Calculated properties

Within DFT-PBEsol, Rb3As (rubidium arsenide) (P63/mmc) is found to have a lowest optical phonon frequency at Γ (imaginary shown as negative) of 36.28 1/cm, a mean linear thermal expansivity at room temperature of 38.52 ppm/°C, a mode-averaged Grüneisen parameter at room temperature of 1.416, a Cp (300 K) of 104.00 J/(mol K) and a 298.15 K entropy of 231.24 J/(mol K).
Within r²SCAN, harmonic, at constant volume, TlCu3S2 (P63/mmc) (element: Tl) is found to have a C_V(298 K) from r2SCAN harmonic phonons of 138.6 J/(mol K).
In experiments on AlP (F-43m), the linear thermal expansion coefficient is 4.5 10⁻⁶/K (300 K), the heat capacity is 42.04 J/(mol K) (298.15 K) and the standard entropy is 47.3 J/(mol K) (zincblende, 298.15 K). zinc-blende aluminum phosphide (AlP) (F-43m) was studied in PET-OMAD-S (machine-learned potential), where its mean linear thermal expansivity at room temperature equals 2.849 ppm/°C, its mode-averaged Grüneisen parameter at room temperature equals 0.422, its Cp (300 K) equals 41.46 J/(mol K) and its 298.15 K entropy equals 42.94 J/(mol K).
Ni4GdB4 (P42/n) was studied in a learned potential, quasi-harmonic to first order, at constant pressure, on a structure that the potential relaxed and DFT didn't, where its MLIP-predicted specific heat at constant pressure at room temperature equals 178.2 J/(mol K).
In experiments on InNi2La2 (P4/mbm), the Sommerfeld coefficient is 13 mJ/(mol K²) (from 1 to 4 K, from the heat capacity, on single crystals). Within PBEsol with the coupling to phonons, InNi2La2 (Cmmm) is found to have a Sommerfeld coefficient of 12.63 mJ/(mol K²).
Within PET-OMAD-S (machine-learned potential), HgBaO2 (R-3m) is found to have a lowest optical phonon frequency at Γ (imaginary shown as negative) of 76.40 1/cm, a mean linear thermal expansivity at room temperature of 8.936 ppm/°C, a linear thermal expansion coefficient perpendicular to the c axis at room temperature of 12.89 ppm/°C, an α_c at room temperature of 1.032 ppm/°C, a mode-averaged Grüneisen parameter at room temperature of 0.780 and a Cp (300 K) of 88.00 J/(mol K).
Within PET-MAD, harmonic (on a structure that the potential relaxed and DFT didn't), In3AgSr (I4mm) (element: Sr) is found to have an upper-to-lower edge frequency ratio of the lowest phonon band gap (machine-learning potential, 1 if no gap) of 1.19, a MLIP zero-point energy E_ZPE of 17.5 meV per atom, a S_vib (298 K, MLIP) of 236.5 J/(mol K), a constant-volume heat capacity C_V at 298 K (MLIP, harmonic approximation) of 122.5 J/(mol K), a Sr phonon band center (MLIP) of 85 1/cm and a one-dimensional root-mean-square displacement of strontium at 298 K (MLIP) of 0.127 Å.
Within PBEsol, harmonic, Al5Ni2La (Immm) is found to have a ratio of upper to lower edge frequency of the lowest phonon band gap (PBEsol, 1 if no gap) of 1.13, a harmonic ZPVE at the GGA-PBEsol level of 41.9 meV per atom, a vibrational entropy at 298 K (PBEsol) of 214.4 J/(mol K) and a vibrational heat capacity at 298 K from PBEsol harmonic phonon calculations of 178.4 J/(mol K).
Within a learned potential, quasi-harmonic to first order, at constant pressure, on a structure that the potential relaxed and DFT didn't, Tl7Tb (Fm-3m) is found to have a MLIP-predicted specific heat at constant pressure at room temperature of 208.8 J/(mol K).
LiKTe (P4/nmm) was studied in PET-OMAD-S (machine-learned potential), where its mean linear thermal expansivity at room temperature equals 32.28 ppm/°C, its mode-averaged Grüneisen parameter at room temperature equals 1.393, its Cp (300 K) equals 73.41 J/(mol K) and its 298.15 K entropy equals 115.71 J/(mol K).
Within r²SCAN, harmonic, at constant volume, W2Te3O15 (P2/c) is found to have a C_V(298 K) from r2SCAN harmonic phonons of 360 J/(mol K).
Within PET-MAD, harmonic (on a structure that the potential relaxed and DFT didn't), Li3VO4 (Cmcm) is found to have an upper-to-lower edge frequency ratio of the lowest phonon band gap (machine-learning potential, 1 if no gap) of 1.37, a MLIP zero-point energy E_ZPE of 77.9 meV per atom, a S_vib (298 K, MLIP) of 127.2 J/(mol K) and a constant-volume heat capacity C_V at 298 K (MLIP, harmonic approximation) of 141.6 J/(mol K).